Computed values

Compound & Symmetry & experiment & Theory & Atomic volume [Å^3/atom] \\
\hline
InOF & Fddd & volume = 12.48 Å³/atom (diffraction) & r2SCAN+rVV10 & 13.0 \\